Simulation summary

Compound, Space group, System, Functional, Remark, Result, lab value
Y2ScIn3Se6, C2/m, -, r2SCAN+SOC, "The undoped crystal's own electrons and holes change the coefficient by 10 μV/K or more up to 10¹⁸ per cm³ at 900 K, and the second set's often at heavier doping and lower temperature too. Those values hang on the gap, and on giving electrons and holes the same relaxation time. r2SCAN usually makes a gap too narrow. HSE06 gives these bands a gap of 0.95 eV", "undoped conductivity over relaxation time (best conducting, 600 K) 0.025 ×10¹⁸ per Ω m s; undoped conductivity over relaxation time (best conducting, 900 K) 0.36 ×10¹⁸ per Ω m s; undoped conductivity over relaxation time (second, 600 K) 0.013 ×10¹⁸ per Ω m s; undoped conductivity over relaxation time (second, 900 K) 0.18 ×10¹⁸ per Ω m s; undoped conductivity over relaxation time (third, 600 K) 0.012 ×10¹⁸ per Ω m s; undoped conductivity over relaxation time (third, 900 K) 0.18 ×10¹⁸ per Ω m s", -
RbFe2Se2, I4/mmm, -, GGA-PBEsol, -, magnetic moment 1.15 μB/atom, -
AlMnV, I4mm, -, r²SCAN, -, permittivity at 633 nm (ε1) 9.1; permittivity at 633 nm (ε2) 24, -
Cu2MgLa2, P4/mbm, -, r²SCAN, -, states at the Fermi level 0.92 per eV per atom, -
InY3C, Pm-3m, "(1 0 0)-oriented surface, YIn-terminated, with Y2C beneath", r²SCAN, -, work function 3.13 eV, -
ordered CaMg0.5Zn1.5In2, P-4m2, -, r²SCAN, -, interband ε2 (0.5 eV) 29; interband ε2 (0.75 eV) 22; interband ε2 (1 eV) 20; interband ε2 (1.25 eV) 19; interband ε2 (1.5 eV) 23; interband ε2 (2 eV) 23, -
FeYBN, P4/nmm, -, r²SCAN, -, absorption of a small sphere in water (400 to 700 nm) 17 μm²/μm³; absorption of a small sphere in water (700 to 1350 nm) 8.8 μm²/μm³, -
CuPt-ordered Ga0.5Al0.5As, -, -, mBEEF, -, energy relative to the P-4m2 structure 0.46 meV/atom, -
LiICl2, P63/mmc, external pressure of 0.5 GPa, r²SCAN, -, hole mass (harmonic mean over directions) 0.881 m_e; median energy of the optical transitions 6.461 eV, -
Sc2Mo3O12, Pbcn, "Nb on Mo's site, site 8d at 0.14 0.4 0.38", r2SCAN with HSE06 band edges, -, unpaired electrons (charge +2) 1; unpaired electrons (charge -1) 0.00, -
AgNaRbSeCl, Cmc21, -, optB86b-vdW, -, formation energy -1.20 eV/atom, -
LiMgTaO3, Imm2, -, r2SCAN+rVV10, -, bulk modulus 185 GPa, -
Li2Fr2SiO4, P-1, -, HSE, -, theoretical band gap 4.67 eV, -
monoclinic VInO4, C2/m, holes, HSE06+SOC, -, highest power factor over relaxation time (300 K) 8.0 ×10¹⁰ W/(m K² s); highest power factor over relaxation time (600 K) 14 ×10¹⁰ W/(m K² s); highest power factor over relaxation time (900 K) 18 ×10¹⁰ W/(m K² s), -
Sc2CaO4, Cmcm, -, r²SCAN, -, field gradient Vzz (Ca) 3.24 ×10²¹ V/m²; field gradient's asymmetry (Ca) 0.13; quadrupole coupling size (Ca) 3.20 MHz; highest NQR line (Ca) 0.684 MHz; field gradient Vzz (Sc) -3.06 ×10²¹ V/m²; field gradient's asymmetry (Sc) 0.65, -
GaRbPo2, I4/mcm, -, HSE, -, theoretical band gap 1.04 eV, -
Pt2AgIn, P4/mmm, -, r²SCAN, "metallic, and in good metals electrons carry most of the heat", bulk over shear modulus 3.00; longitudinal sound speed 4.05 km/s; transverse sound speed 1.95 km/s; mean sound speed 2.19 km/s; Debye temperature 255 K; minimum lattice thermal conductivity 0.68 W/(m K), -
ordered In0.25Ga0.75N, P-43m, iron-on-gallium substitution (FeGa), r2SCAN with HSE06 band edges, -, transition level below conduction band (+2/+1) 2.02 eV; transition level above valence band (+1/0) 0.60 eV; transition level below conduction band (+1/0) 1.54 eV, -
MnSe, P4/nmm, "Bi substituting for Se, 1 in 16", rVV10, doubtful: it relaxed to a cell whose proportions differ from the given one's by over 8%, density of states within about 0.4 eV of the Fermi level 0.267 states/eV per atom; net spin moment of the cell 0.004 μB; largest spin moment on one atom 3.618 μB, -
single-layer PtTe2/Mo(110), -, -, r2SCAN+rVV10, -, unrelaxed work of separation 1.990 J/m²; spacing 2.493 Å; work function of the contact 4.772 eV; change of vacuum level on adding the sheet -0.091 eV, -
gray As, R-3m, -, r²SCAN, it relaxed far from the starting structure, elastic constant C66 47.2 GPa, "C66 50 GPa (single crystal, ultrasonic pulse echo)"
C5H6N2O4, P-1, -, r2SCAN+rVV10, -, distance to the next valence band 0.23 eV, -
Zr3Ca5F22, P21212, -, r²SCAN, -, formation energy -4.18 eV/atom, -
BiLuO2, R-3m, -, Boltzmann equation in r2SCAN, -, "share of the lattice thermal conductivity that is tunnelling between modes at 300 K by the Boltzmann equation in r2SCAN 2.26 %; mean width of the phonons, as a share of their frequency, at 300 K by the Boltzmann equation in r2SCAN 2.32 %", -